DFT results

Os2KO6 [Fd-3m]; DFT-HSE06; theoretical bandgap: 0.00 eV [expt.: band gap 0 eV (β-pyrochlore, a metal, no gap)]
δ-WN [P-6m2]; OFR2; theoretical bandgap: 0.00 eV
monoclinic Mo2HfO8 [C2/c]; TASK; theoretical bandgap: 3.72 eV
GdCuIn [P-62m], (10-10) surface, 19.2 Å film; DFT-r2SCAN; theoretical bandgap: 0.00 eV
InZnAsTe [Pmm2]; DFT-HSE06; theoretical bandgap: 1.11 eV
Pu2MnBa3O9 [P-3m1]; DFT-HSE06; theoretical bandgap: 1.72 eV
KNaGa2Cl8 [R-3]; DFT-HSE06; theoretical bandgap: 6.05 eV
Bi3SbGe2O10 [P1]; r2SCAN+D3(BJ); theoretical bandgap: 2.92 eV
Ba5Nb4O15 [P-3m1]; DD-RSH-CAM with spin-orbit coupling; theoretical bandgap: 5.13 eV [expt.: band gap 3.59 eV (powder, UV-vis diffuse reflectance)]
demicheleite-(Br) (BiSBr), structure from r2SCAN with the rVV10 vdW correction; PBE0; theoretical bandgap: 3.33 eV [expt.: band gap 1.95 eV (experimental value quoted from Springer Materials)]
MnHg2Cs3Cl9 [R-3m]; r2SCAN+U+rVV10; theoretical bandgap: 1.47 eV
Zn2PN3 [Cmc21], geometry optimized with r2SCAN; B3LYP; theoretical bandgap: 4.61 eV [expt.: optical gap 3.7 eV (at an unstated temperature, by diffuse reflectance spectroscopy, on a powder)]
PbO [P4/nmm]; r2SCANh; theoretical bandgap: 2.40 eV [expt.: band gap 1.8 eV (tetragonal alpha-PbO (litharge), single crystal, reflectivity)]
sigma-Ni2P2O7 [P21/c]; r2SCAN+U; theoretical bandgap: 4.20 eV
BaAu2TiTe4 [I222]; DFT-HSE06; theoretical bandgap: 1.33 eV
CsHgCl2 [I4/mmm]; DFT-HSE06; theoretical bandgap: 0.09 eV
Ir4Ni [I4/m]; DFT-r2SCAN; theoretical bandgap: 0.00 eV
YCsTe2 [P63/mmc]; DFT-HSE06; theoretical bandgap: 2.07 eV
K3B6O10Cl [R3m], geometry optimized with r2SCAN; PBE0; theoretical bandgap: 7.69 eV
HgFe5 [Cmmm]; DFT (LDA); theoretical bandgap: 0.00 eV
GaCoNa2O4 [R-3m]; DFT-HSE06; theoretical bandgap: 4.26 eV
Li7Ge2B3O12 [I-4]; B3LYP; theoretical bandgap: 6.53 eV
VAgF6 [C2/m]; GW (G₀W₀@r2SCAN); theoretical bandgap: 2.10 eV
FeI3O9 [P63]; r2SCAN+U; theoretical bandgap: 2.73 eV [expt.: band gap 2.1 eV (powder, optical absorption)]
Pt3Mo [Pm-3m]; HSE12s; theoretical bandgap: 0.00 eV
In2B2PAs3 [Cm], (010)-oriented surface, 7.5-Å-thick slab; DFT-HSE06; theoretical bandgap: 0.85 eV
Y3SiN4F [I4/mcm]; DFT-HSE06; theoretical bandgap: 3.02 eV
Ca5B3O9F [Cm], at 4 GPa; DFT-PBEsol; theoretical bandgap: 4.49 eV
InGa2 [I4/mmm], +3% biaxial strain in the (001) plane, other dimensions held; HSE12s; theoretical bandgap: 0.00 eV
K2InCl3 [Pmmn]; DFT-HSE06; theoretical bandgap: 3.82 eV
Sn2H3CPO3Cl2 [P-1]; r2SCAN+rVV10; theoretical bandgap: 3.74 eV
GaHg2NaTe4 [I-42m]; DFT-HSE06; theoretical bandgap: 0.83 eV